{"formula": "MnCo3C", "sg": "Pm-3m, No. 221", "xc": "DFT-PBE", "ΔH_f [eV/atom]": 0.07}
{"formula": "Na2PtO2F2", "sg": "Pbam, No. 55", "xc": "DFT (r2SCAN)", "ΔH_f [eV/atom]": -1.80}
{"formula": "Sb2TiAlO6", "sg": "Pmm2, No. 25", "xc": "rev-vdW-DF2", "ΔH_f [eV/atom]": -2.21}
{"formula": "PtCu3", "sg": "Pmmm, No. 47", "measured": "PtCu3 (Pm-3m): formation enthalpy = -43.19 kJ/mol (powder, direct synthesis calorimetry)", "xc": "PET-MAD-S 1.6 (machine-learned potential)", "ΔH_f [eV/atom]": -0.10}
{"formula": "Cs2Ba2AsP", "sg": "P4mm", "xc": "r2SCAN+rVV10", "ΔH_f [eV/atom]": -0.92}
{"formula": "BaIn8", "sg": "P4/mmm, No. 123", "xc": "DFT (r2SCAN)", "ΔH_f [eV/atom]": -0.21}
{"formula": "ordered Ta0.5Nb0.5P", "sg": "P4/mmm, No. 123", "xc": "MACE-MPA-0 (machine-learned potential)", "ΔH_f [eV/atom]": -0.54}
{"formula": "ThIr2Si2", "sg": "P4/nmm, No. 129", "xc": "DFT (r2SCAN)", "ΔH_f [eV/atom]": -1.16}
{"formula": "ordered Na0.5Li0.5H", "sg": "R-3m, No. 166", "xc": "DFT (r2SCAN)", "ΔH_f [eV/atom]": -0.33}
{"formula": "LiMg2InTe3", "sg": "P3m1, No. 156", "xc": "r2SCAN+rVV10", "ΔH_f [eV/atom]": -0.82}
{"formula": "Nb2S3Cl4", "sg": "P1, No. 1", "xc": "r2SCAN+rVV10", "ΔH_f [eV/atom]": -1.36}
{"formula": "KRhSe2", "sg": "R-3m, No. 166", "xc": "DFT-PBE", "ΔH_f [eV/atom]": -0.72}
{"formula": "CsPuCl6", "sg": "Pmmn, No. 59", "xc": "DFT (r2SCAN)", "ΔH_f [eV/atom]": -1.93}
{"formula": "ordered Ga0.5Al0.5Sb", "sg": "C222, No. 21", "xc": "DFT-PBEsol", "ΔH_f [eV/atom]": 0.03}
{"formula": "BaLaIn2", "sg": "Pmmn, No. 59", "xc": "DFT-PBE", "ΔH_f [eV/atom]": -0.42}
{"formula": "Sn2Si4C3Ge3", "sg": "P3m1, No. 156", "xc": "DFT (LDA)", "remark": "doubtful: it includes the strain energy of another functional's geometry", "ΔH_f [eV/atom]": 0.17}
{"formula": "ordered Hf0.5Ti0.5O2", "sg": "P2/c, No. 13", "measured": "HfTiO4 (orthorhombic alpha-PbO2 type, disordered, Pbcn): formation enthalpy = -2034 kJ/mol (powder, 298 K, oxide-melt solution calorimetry with tabulated oxide enthalpies)", "xc": "hybrid DFT (HSE06)", "ΔH_f [eV/atom]": -3.40}
{"formula": "Zn3SeS2", "sg": "Pmn21, No. 31", "xc": "hybrid DFT (HSE06)", "ΔH_f [eV/atom]": -0.93}
{"formula": "CaNi(OH)6", "sg": "R3", "xc": "r2SCAN+rVV10", "ΔH_f [eV/atom]": -1.37}
{"formula": "InTeI", "sg": "R3m, No. 160", "xc": "r2SCAN+rVV10", "ΔH_f [eV/atom]": -0.51}
{"formula": "NdAgSb2", "sg": "P4/nmm, No. 129", "xc": "r2SCAN+rVV10", "ΔH_f [eV/atom]": -0.80}
{"formula": "Tl2HgGeSe4", "sg": "I-42m, No. 121", "xc": "r2SCAN+rVV10", "ΔH_f [eV/atom]": -0.40}
{"formula": "Zr2RuB", "sg": "P63/mmc", "xc": "DFT-PBEsol", "ΔH_f [eV/atom]": -0.23}
{"formula": "PtTeBr", "sg": "P42/mmc", "xc": "r2SCAN+rVV10", "ΔH_f [eV/atom]": -0.43}
{"formula": "Cr3As", "sg": "Pm-3n", "xc": "DFT (r2SCAN)", "ΔH_f [eV/atom]": 0.07}
{"formula": "KIrS2", "sg": "R-3m, No. 166", "xc": "r2SCAN+rVV10", "ΔH_f [eV/atom]": -0.88}
{"formula": "As4Se2S3", "sg": "P21/m, No. 11", "xc": "r2SCAN+D4", "ΔH_f [eV/atom]": -0.14}
{"formula": "IrAgCu2", "sg": "I-4m2", "xc": "MACE-MPA-0 (machine-learned potential)", "ΔH_f [eV/atom]": 0.31}
{"formula": "K3AgBr4", "sg": "Pm-3m, No. 221", "xc": "DFT-PBEsol", "ΔH_f [eV/atom]": -1.41}
{"formula": "ramsdellite-type TiO2", "case": "spin-restricted", "measured": "TiO2 (rutile, P42/mnm): formation enthalpy = -942 kJ/mol, or -3.25 eV/atom (298 K)", "xc": "r2SCAN+U", "ΔH_f [eV/atom]": -3.24}
{"formula": "Mg3NiPt2Sn3", "sg": "P3m1, No. 156", "xc": "DFT (r2SCAN)", "ΔH_f [eV/atom]": -0.53}
{"formula": "AcPt2Ge", "sg": "Cmcm, No. 63", "xc": "DFT (LDA)", "ΔH_f [eV/atom]": -0.98}